With HSE06, we obtain for Ag3Sc(AsO4)2 (C2/m) a calculated least direct gap of 2.84 eV and a calculated band gap with spin-orbit coupling of 2.61 eV.
With HSE06, we obtain for Ca4PI5 (#12) a calculated least direct gap of 2.97 eV, a calculated band gap with spin-orbit coupling of 2.88 eV and a calculated least direct gap with spin-orbit coupling of 2.95 eV.
Calculations on CsRbAt2O6 (#6) with r2SCAN yield a calculated least direct gap of 2.27 eV, a calculated band gap with spin-orbit coupling of 1.32 eV and a calculated least direct gap with spin-orbit coupling of 1.32 eV.
With HSE06, we obtain for KPb2Br5 (#140) a calculated least direct gap of 3.84 eV, a calculated band gap with spin-orbit coupling of 3.18 eV and a calculated least direct gap with spin-orbit coupling of 3.24 eV. In the lab, KPb2Br5 (monoclinic, P21/c) shows a band gap of 4.12 eV and an optical gap of 3.46 eV (optical absorption edge).
With r2SCAN, we obtain for GeO2 (germanium dioxide) (#60) a calculated least direct gap of 2.79 eV. Measurements on GeO2 (rutile, P42/mnm) find a band gap of 4.68 eV (10 K, optical absorption).
Calculations on La2NiTiO6 (#14) with HSE06 yield a calculated least direct gap of 4.59 eV.
With r2SCAN+rVV10, we obtain for AgTeS (#1) a calculated least direct gap of 0.57 eV and a calculated band gap with spin-orbit coupling of 0.37 eV.
With r2SCAN, we obtain for Sr2SnIrO6 (#14) a calculated least direct gap of 0.37 eV.
Calculations on Ag2CdSnSeS3 (Cm) with r2SCAN yield a calculated least direct gap of 0.51 eV.
With HSE06, we obtain for NaVF3 (Pnma) a calculated least direct gap of 3.62 eV.
With HSE06, we obtain for Mg2PdH4 (#15) a calculated least direct gap of 2.84 eV and a calculated band gap with spin-orbit coupling of 2.45 eV.
With r2SCAN, we obtain for Rb2BaSnO4 (I-4) a calculated least direct gap of 3.06 eV and a calculated band gap with spin-orbit coupling of 2.94 eV.
Calculations on MgCdZn2S4 (I-42m) with HSE06 yield a calculated least direct gap of 3.21 eV and a calculated band gap with spin-orbit coupling of 3.19 eV.
Calculations on MgGa2Te4 (I-4) with HSE06 yield a calculated least direct gap of 2.44 eV.
Calculations on Tl2Y4Cu4S9 (#12) with r2SCAN yield a calculated least direct gap of 1.31 eV and a calculated band gap with spin-orbit coupling of 1.04 eV.
Calculations on IrSbBr6 (#5) with HSE06 yield a calculated least direct gap of 2.46 eV, a calculated band gap with spin-orbit coupling of 2.22 eV and a calculated least direct gap with spin-orbit coupling of 2.30 eV.
Calculations on Li2CoSnO4 (#5) with r2SCAN+U yield a calculated least direct gap of 2.28 eV and a calculated band gap with spin-orbit coupling of 2.11 eV.
Calculations on RbSrBO3 (#194) with HSE06 yield a calculated least direct gap of 4.84 eV and a calculated band gap with spin-orbit coupling of 4.84 eV.
With HSE06, we obtain for YP3O9 (P21/m) a calculated least direct gap of 7.79 eV and a calculated band gap with spin-orbit coupling of 7.79 eV.
With HSE06, we obtain for Rb2KAsF6 (#225) a calculated least direct gap of 5.92 eV and a calculated band gap with spin-orbit coupling of 5.88 eV.
Calculations on FeNb2O6 (Pbcn) with HSE06 yield a calculated least direct gap of 2.37 eV. As measured, it has a band gap of 2.08 eV (columbite, Fe2+ to Nb5+ charge transfer).
Calculations on Zn2ZrS4 (Cm) with r2SCAN+rVV10 yield a calculated least direct gap of 1.10 eV.
Calculations on Y2ZrMoO8 (#82) with r2SCAN yield a calculated least direct gap of 2.77 eV.
Calculations on Ba2YTaO6 (Fm-3m) with r2SCAN+D3 yield a calculated least direct gap of 4.02 eV. As measured, it has a band gap of 4.6 eV (powder, diffuse reflectance).
Calculations on La2Se3 (Pnma) with HSE06 yield a calculated least direct gap of 1.13 eV and a calculated band gap with spin-orbit coupling of 1.07 eV. In the lab, La2Se3 (I-43d) shows a band gap of 2.3 eV.
Calculations on zircon-type lutetium phosphate with r2SCAN yield a calculated least direct gap of 6.87 eV. Experimentally, it has a band gap of 8.27 eV (approximate value).
With HSE06, we obtain for K2NaEuCl6 (R-3m) a calculated least direct gap of 2.65 eV.
Calculations on TiGeTe4 (Cmc21) with HSE06 yield a calculated least direct gap of 0.86 eV, a calculated band gap with spin-orbit coupling of 0.62 eV and a calculated least direct gap with spin-orbit coupling of 0.69 eV.
With HSE06, we obtain for Rb3CeSm3Se8 (R-3m) (remark: 4f levels left out) a calculated least direct gap of 2.06 eV.
With r2SCAN, we obtain for Cs2SrPuO4 (P2/m) a calculated least direct gap of 1.42 eV and a calculated band gap with spin-orbit coupling of 1.11 eV.
With HSE06, we obtain for NaCa2AtO6 (#14) a calculated least direct gap of 3.24 eV, a calculated band gap with spin-orbit coupling of 3.19 eV and a calculated least direct gap with spin-orbit coupling of 3.29 eV.
With HSE06, we obtain for Fe3(BO3)2 (#58) a calculated least direct gap of 3.23 eV.